## ThCdAsN (space group #166)
DFT-r2SCAN results
energy above hull: 22 meV/atom
cohesive energy: 4.89 eV/atom
density: 8.59 g/cm³
formation energy with spin-orbit coupling: -1.224 eV/atom

## CuMnP2O7 (space group #5)
r2SCAN+U and HSE06 results
static permittivity: 20.5

## intermetallic Ba2Au6Ga (space group #164)
DFT-r2SCAN results
permittivity at 633 nm (ε1): -3.3
permittivity at 633 nm (ε2): 18

## RhPtZn (space group Pm)
DFT-r2SCAN results
interband ε2 (3 eV): 13
interband ε2 (5 eV): 5.8

## Ra2MnCmO6 (space group #225)
r2SCAN+U results
computed band gap with spin-orbit coupling: 0.00 eV

## CuSF (space group #2)
DFT-r2SCAN results
energy above hull: 50 meV/atom
cohesive energy: 3.54 eV/atom
density: 4.49 g/cm³

## CaMg7O8 (calcium magnesium oxide) (space group #225)
an estimate of Ce³⁺'s light (PBEsol ΔSCF and a learned potential's force constants) results
estimated Stokes shift of Ce³⁺: 0.10 eV
estimated width of each of Ce³⁺'s two emission bands at 300 K: 138 meV

## intermetallic LaYRh2In4 (space group #38)
DFT-r2SCAN results
field gradient Vzz (La): 5.41 ×10²¹ V/m²
field gradient's asymmetry (La): 0.75
quadrupole coupling size (La): 26.9 MHz
highest NQR line (La): 5.43 MHz
field gradient Vzz (Y): 9.23 ×10²¹ V/m²
field gradient's asymmetry (Y): 0.82